Calculated properties

In the lab, SrCO3 (Pnma) shows a heat capacity of 81.4 J/(mol K) (298.15 K, evaluated compilation). In the lab, SrCO3 (strontianite, Pnma) shows a standard entropy of 97.07 J/(mol K) (298.15 K). PET-MAD, harmonic (on a structure that the potential relaxed and DFT didn't) predicts that strontium carbonate (SrCO3) (R3m) has a ratio of the lowest phonon gap's upper edge to its lower (1 if there is no gap) by a learned potential of 2.52, a zero-point energy by a learned potential of 95.3 meV per atom, a vibrational entropy at 298 K by a learned potential of 104.0 J/(mol K) and a harmonic heat capacity at 298 K by a learned potential of 82.0 J/(mol K).